tetragonal Sr2Pt3AgBi4 in P-4m2 by r2SCAN+rVV10 -> width of hyperbolic range 0.00 eV, mean interband ε2 from 800 to 2500 nm 33
TiSi2(001) [Cmcm]/cubic InSb(110) interface by r2SCAN+rVV10 with HSE06 band edges (remark: this method failed a lab check: a barrier's change between two metals on one substrate) -> electron barrier -0.34 eV, hole barrier 0.43 eV
triclinic BaAl2SiS6 in P1 by r2SCAN -> bulk modulus 37 GPa
Ta5W4Al in P4/mmm by r2SCAN+SOC (remark: doubtful: it includes the strain energy of another functional's geometry) -> energy of formation -0.13 eV per atom
24R-SiC by r2SCAN -> electron density of states mass 1.7 m_e, effective density of conduction states at 300 K 5.4e+19 per cm³, distance to the next conduction band 0.36 eV, hole mass 1.3 m_e, hole density of states mass 2.4 m_e, effective density of valence states at 300 K 9.5e+19 per cm³ [measured: SiC (α, P63mc): hole mass 1 m_e (weighted average)]
monoclinic Tl3Sr2PaO6 in C2/m by r2SCAN -> electron mass (at 6° from a) 0.30 m_e, electron mass (along b) 1.1 m_e, electron mass (at 6° from the normal to the ab plane) 2.6 m_e
hexagonal Ba5Re3O15(NO3) in P63cm by HSE06 -> calculated band gap 3.98 eV
Sc4La3BiO12 in P1 by r2SCAN -> static permittivity 46.3
triclinic Bi4V2O11 in P-1, molybdenum atom occupying a vanadium lattice site (Mo_{V}) by r2SCAN with HSE06 band edges (remark: further charges may be stable) -> emission width at 300 K (hole capture at charge 0) 0.57 eV
rhombohedral ZnZr(SO4)3 in R3c, conduction electrons by HSE06 + spin-orbit coupling -> highest power factor over relaxation time (300 K) 8.1 ×10¹⁰ W/(m K² s), highest power factor over relaxation time (600 K) 7.1 ×10¹⁰ W/(m K² s), highest power factor over relaxation time (900 K) 6.3 ×10¹⁰ W/(m K² s)
CaRh2Zn2B in P4/mmm by HSE06 -> energy of formation -0.60 eV per atom
Na2Tm2B2TeO10 in P21/c by r2SCAN -> electron density of states mass 0.69 m_e, effective density of conduction states at 300 K 1.4e+19 per cm³, distance to the next conduction band 0.64 eV, hole mass 13 m_e, hole density of states mass 18 m_e, effective density of valence states at 300 K 1.9e+21 per cm³
monoclinic LaNi2B2 in C2/c by r2SCAN -> volume 13.1 Å³ per atom
rhombohedral Ho2Co15Ni2 in R-3m by r2SCAN -> shear modulus 56 GPa, Young's modulus 150 GPa
monoclinic InGa5Te3Se3 in Cm, at p = 1.5 GPa by HSE06+D3(BJ) -> calculated band gap 1.55 eV
triclinic C10H11NO2S in P-1 by r2SCAN+rVV10 -> field gradient Vzz (N) -8.14 ×10²¹ V/m², field gradient's asymmetry (N) 0.01, quadrupole coupling size (N) 4.02 MHz, highest NQR line (N) 3.03 MHz, field gradient Vzz (S) 18.0 ×10²¹ V/m², field gradient's asymmetry (S) 0.96
tetragonal V5B2As in I4/mcm by r2SCAN -> mean interband ε2 from 800 to 2500 nm 45
orthorhombic In4N2PAs in Pmm2 by r2SCAN -> energy of formation -0.05 eV per atom
triclinic RbSbS2 in P-1 by r2SCAN+rVV10 -> shear modulus 12.0 GPa, Young's modulus 30.3 GPa, Poisson ratio 0.27, density 3.85 g/cm³, hydrostatic bulk modulus 21.0 GPa, universal anisotropy index 0.90
monoclinic Ca2Pt2Ge (001) surface in C2/c, terminated by Ge over Ca and, on the other side, terminated by Ca over 2 Pt by r2SCAN -> mean surface energy 1.07 J/m², mean tensile surface stress averaged over directions 1.0 N/m
hexagonal Hf6Sn2P in P-62m by r2SCAN -> wavelength (dip in reflectance) 400 nm, reflectance (dip in reflectance) 41 %
tetragonal ZrOTe in P4/nmm, mobile holes (h⁺) by r2SCAN + spin-orbit coupling (remark: The undoped crystal's own electrons and holes change the coefficient by 10 μV/K or more up to 10¹⁸ per cm³ at 600 K and up to 10¹⁹ at 900 K, and the second set's often at heavier doping and lower temperature too. Those values hang on the gap, and on giving electrons and holes the same relaxation time. r2SCAN usually makes a gap too narrow. HSE06 gives these bands a gap of 1.04 eV) -> Seebeck coefficient at 600 K (doping 1e+18 per cm³) 520 μV/K, Seebeck coefficient at 600 K (doping 1e+19 per cm³) 383 μV/K, Seebeck coefficient at 600 K (doping 1e+20 per cm³) 218 μV/K, Seebeck coefficient at 600 K (doping 1e+21 per cm³) 97 μV/K
tetragonal Fe4Co3 in I4/mmm by r2SCAN -> largest atomic moment 3.07 μB, magnetisation 2.48 T, size of the spin polarisation at Fermi level 26 %, lead of parallel spins over the best other order 129 meV per magnetic atom
cubic PtCu7 in Fm-3m by r2SCAN -> unscreened plasma energy of free electrons 6.20 eV, plasmonic quality −ε1/ε2 at 633 nm 0.85, sunlight absorbed by an opaque piece 27 %, daylight through a 10 nm film 27 %, mean interband ε2 from 800 to 2500 nm 48
Ba5Nb4O15 in P-3m1 by GW (G₀W₀@r2SCAN) -> calculated least direct gap 4.50 eV, quasiparticle weight at valence top 0.75, quasiparticle weight at conduction bottom 0.79, calculated band gap with spin-orbit coupling 4.48 eV, calculated least direct gap with spin-orbit coupling 4.48 eV [measured: smallest direct gap 3.9 eV (powder, diffuse reflectance), band gap 3.85 eV (layered perovskite)]
Ga2ThCl6 in P21/c by r2SCAN+rVV10 -> quadrupole coupling size (Th) 1641 MHz, highest NQR line (Th) 477 MHz
tetragonal PbIn2Te4 in I422 by PBEsol -> energy of formation -0.26 eV per atom
triclinic Cu3NiF6 in P-1 by r2SCAN+U -> mean phonon frequency 238 cm-1, Debye temperature of the mean phonon frequency 457 K, widest phonon gap 7 cm-1, zero point energy 44.3 meV/atom, isochoric specific heat at 298 K 0.599 J/(g K)
rhombohedral BaNb2V2O11 in R-3m, vacancy on the oxygen sublattice (v_{O}), 9d site (0.5, 0, 0.5) by HSE06 (remark: further charges may be stable; By its imaginary polar vibration the perfect crystal would distort at 0 K, and these numbers are for the undistorted form) -> transition level above valence band (+2/+1) 3.58 eV, transition level below conduction band (+2/+1) 0.00 eV, transition level above valence band (+1/0) 3.58 eV, transition level below conduction band (+1/0) 0.00 eV
film of rhombohedral RbTmS2(10-14) on tetragonal ZnSnAs2(110) by r2SCAN+rVV10 -> work of separation 0.56 J/m², shortest distance across 2.45 Å, interface dipole -1.36 eV
4H SiC(11-20)/tetragonal ZrO2(001) heterointerface by r2SCAN+rVV10 with HSE06 band edges -> valence offset (film less substrate) 3.04 eV, conduction offset (film less substrate) 0.486 eV
Ge2ON2 in Cmc21, Ge vacancy, in equilibrium with the phases into which the crystal would decompose by r2SCAN with HSE06 band edges (remark: further charges may be stable) -> formation energy with Fermi level at valence band top (charge +2) 4.10 eV, formation energy with Fermi level at valence band top (charge +1) 5.28 eV, formation energy with Fermi level at valence band top (charge 0) 6.80 eV, formation energy with Fermi level at valence band top (charge -1) 10.18 eV, formation energy with Fermi level at valence band top (charge -2) 13.44 eV, formation energy with Fermi level at valence band top (charge -3) 17.61 eV